{"compound": "K2Na3In4I9", "space_group": "I4/mmm", "method": "r2SCAN+rVV10", "E_f [eV atom⁻¹]": -1.05}
{"compound": "BaBiBS4", "space_group": "No. 12", "system": "Ho_Bi, Δμ at the growth limit of lowest defect ΔHf", "method": "r2SCAN with HSE06 band edges", "remark": "further charges may be stable", "formation energy in the +2 charge state with the Fermi level at the valence band maximum [eV]": -1.43, "formation energy in the 0 charge state with the Fermi level at the valence band maximum [eV]": 0.45}
{"compound": "NaYS2", "space_group": "R-3m", "method": "DD-r2SCANH with spin-orbit coupling", "calculated bandgap [eV]": 3.94, "observed": "NaYS2 (R-3m): band gap = 4.01 eV (doped, band edge in photoluminescence excitation)"}
{"compound": "CuGa2AsSe2", "space_group": "No. 119", "system": "As_Se, Δμ at the growth limit of lowest defect ΔHf", "method": "r2SCAN with HSE06 band edges", "remark": "further charges may be stable", "formation energy in the 0 charge state with the Fermi level at the valence band maximum [eV]": 0.57, "formation energy in the -1 charge state with the Fermi level at the valence band maximum [eV]": 1.04}
{"compound": "RuOCl2", "space_group": "No. 71", "system": "at 6 gigapascals", "method": "r2SCAN+D3(BJ)", "d_max from O to its first coordination shell [angstrom]": 1.810, "relative change in volume ΔV/V0 [%]": -11.48}
{"compound": "Ti3Co4In", "space_group": "No. 166", "method": "r2SCAN", "minimum Ti–Co interatomic distance [angstrom]": 2.48, "minimum Co–In interatomic distance [angstrom]": 2.65}
{"compound": "cadmium sulfide (CdS)", "space_group": "No. 186", "system": "(11-20) slab, outermost layer CdS, subsurface CdS", "method": "r2SCAN+rVV10", "surface energy [J m-2]": 0.57}
{"compound": "BiRu2O6(10-11) surface", "space_group": "No. 162", "system": "outermost layer O, subsurface O and Ru", "method": "r2SCAN", "directionally averaged tensile surface stress [N/m]": 0.0}
{"compound": "Nb2Co", "space_group": "No. 140", "system": "(110) in-plane biaxial strain of -3%", "method": "PBEsol", "cell volume per atom [Å³ per atom]": 14.7}
{"compound": "Ag2CdSnS4", "space_group": "No. 6", "method": "r2SCAN+rVV10", "theoretical density [g/cm^3]": 4.90, "observed": "Ag2CdSnS4 (orthorhombic, Cmc21): density = 4.9521 g/cm³ (X-ray density)"}
{"compound": "Sc5SeS4", "space_group": "No. 71", "method": "PBEsol", "lowest Γ-point phonon frequency excluding acoustic modes (imaginary reported as negative) [cm⁻¹]": 82.43}
{"compound": "a-Y0.4O0.6", "system": "Si_Y", "method": "HSE06", "remark": "this method failed its lab check; a learned potential made the glass", "site-to-site standard deviation of the ε(+1/-1) transition level relative to the valence band maximum [eV]": 0.21}
{"compound": "Ag2CuMnO4", "space_group": "No. 10", "method": "r2SCAN+U", "remark": "without LO-TO splitting", "maximum zone-center phonon frequency (no LO-TO splitting) [cm⁻¹]": 689}
{"compound": "cubic Mg3B7O13Br", "method": "r2SCAN", "cell volume per atom [Å³ per atom]": 9.2}
{"compound": "MoSi2-type TaNi2", "method": "r2SCAN", "average Ta Bader charge [e]": 1.28, "average Ni Bader charge [e]": -0.64}
{"compound": "Ba6Pt2Se", "space_group": "R3", "method": "r2SCAN", "remark": "metallic, and in good metals electrons carry most of the heat", "B/G ratio": 2.15, "longitudinal sound velocity [km s⁻¹]": 2.44, "shear wave velocity [km s⁻¹]": 1.31, "average sound velocity [km s⁻¹]": 1.46, "Debye characteristic temperature [K]": 121, "minimum lattice thermal conductivity [W/m-K]": 0.22}
{"compound": "Si→Te substitution at the NiSi2/Si(111) interface (type B)", "system": "1.95×10¹⁴ atoms/cm²", "method": "r2SCAN", "remark": "an idealized interface; this method failed its lab check", "segregation energy from bulk Si [eV]": -1.24, "interfacial segregation energy relative to bulk NiSi2 [eV]": -2.01, "ΔE for impurity transfer (bulk Si → bulk NiSi2) [eV]": 0.78, "n-SBH shift relative to the undoped interface [eV]": -0.49}
{"compound": "hexagonal yttrium oxysulfide", "space_group": "No. 164", "method": "QSGW with the vertex", "vertex-corrected QSGW band gap [eV]": 5.01, "Eg^dir (QSGW + vertex) [eV]": 5.19, "observed": "band gap = 4.8 eV"}
{"compound": "ScPd", "space_group": "Pm-3m", "method": "HSE06", "N(E) within ~0.4 eV of EF [states/eV per atom]": 0.478}
{"compound": "KBa4B3N6", "space_group": "No. 229", "method": "r2SCAN", "number of electrons in occupied 3p states per K atom": 6.0, "occupied K 3p band centre relative to the VBM [eV]": -12.80, "number of electrons in occupied 5p states per Ba atom": 6.0, "occupied Ba 5p band centre relative to the VBM [eV]": -12.11, "number of electrons in occupied 2p states per B atom": 1.6, "occupied B 2p band centre relative to the VBM [eV]": -2.83}
{"compound": "Sr2PdPt3Ge4", "space_group": "P-4m2", "method": "r2SCAN", "reflectance at 450 nm [%]": 46, "reflectance at 550 nm [%]": 62, "reflectance at 633 nm [%]": 69, "reflectance at 650 nm [%]": 70}
{"compound": "C10H8N2O4S", "space_group": "No. 2", "method": "r2SCAN+rVV10 shifted to the HSE06 gap", "n(0)": 1.87, "electronic dielectric constant": 3.51, "index of refraction at 589 nm": 1.98, "long-wavelength birefringence": 0.637, "Δn at 589 nm": 0.799, "constringence": 8.5}
{"compound": "L12 FePd3", "space_group": "Pm-3m", "method": "r2SCAN", "E_f [eV atom⁻¹]": -0.16, "observed": "formation enthalpy = -63.99 kJ/mol (high-temperature direct synthesis calorimetry)"}
{"compound": "marcasite-type ruthenium diphosphide", "space_group": "No. 58", "method": "r2SCAN", "Frohlich constant for electrons": 0.327, "polaron binding energy E_pol (electron) [meV]": 16, "effective mass of the electron polaron [m0]": 0.75, "mean polar LO phonon energy [meV]": 48}
{"compound": "CrB-type YSi", "space_group": "Cmcm", "system": "-1.6% uniaxial strain along [100]", "method": "OFR2", "N(E) within ~0.2 eV of EF [states/eV per atom]": 0.524, "avg. Fermi velocity vF [10⁵ m/s]": 4.385, "strain energy [meV atom⁻¹]": 2.768, "longitudinal stress in uniaxial tension (+) or compression (−) [GPa]": -2.358}
{"compound": "Sr4Pd5PtP6", "space_group": "No. 71", "method": "r2SCAN", "Im ε_inter at ħω = 3 eV": 9.1, "Im ε_inter at ħω = 5 eV": 6.4}
{"compound": "4H-silicon carbide", "space_group": "No. 186", "system": "Co_Si, 2b position, fractional coordinates 1/3, 2/3, 0.25", "method": "HSE06", "(0/+) charge transition level above the VBM [eV]": 0.90, "donor ionization energy (0/+) [eV]": 2.24, "acceptor ionization energy (-/0) [eV]": 1.27, "(-/0) charge transition level below the CBM [eV]": 1.88, "(2-/-) charge transition level above the VBM [eV]": 1.80, "(2-/-) charge transition level below the CBM [eV]": 1.35}
{"compound": "Na4MgSi2Se6", "space_group": "C2", "method": "r2SCAN", "Na rms displacement from equilibrium along a, ⟨u_a²⟩^(1/2), at 298 K [angstrom]": 0.153, "square root of the b-axis mean-square displacement of Na at 298 K [angstrom]": 0.157, "square root of the c-axis mean-square displacement (MSD) of Na at 298 K [angstrom]": 0.154, "Mg rms displacement from equilibrium along a, ⟨u_a²⟩^(1/2), at 298 K [angstrom]": 0.120, "square root of the b-axis mean-square displacement of Mg at 298 K [angstrom]": 0.118, "square root of the c-axis mean-square displacement (MSD) of Mg at 298 K [angstrom]": 0.130}
{"compound": "LiNiRhSb", "space_group": "P4/nmm", "system": "(112) surface, no spin", "method": "PBEsol", "vacuum work function [eV]": 4.16}
{"compound": "rocksalt lead telluride(111) surface", "space_group": "No. 225", "system": "outermost layer half a layer of Pb, subsurface Te, from the bulk band edges", "method": "HSE06", "valence band maximum below the vacuum level [eV]": 4.30, "observed": "PbTe (Fm-3m): surface ionisation energy = 5 eV (sum of gap and electron affinity)"}
{"compound": "LiEuPSe4", "space_group": "No. 40", "method": "PBE+D3", "cell volume per atom [Å³ per atom]": 24.1}
{"compound": "CsScSnCl6", "space_group": "No. 149", "method": "r2SCAN+rVV10", "E_hull [meV atom⁻¹]": 60, "cohesive energy [eV atom⁻¹]": 3.85, "theoretical density [g/cm^3]": 2.70, "formation enthalpy with spin-orbit coupling [eV atom⁻¹]": -2.035}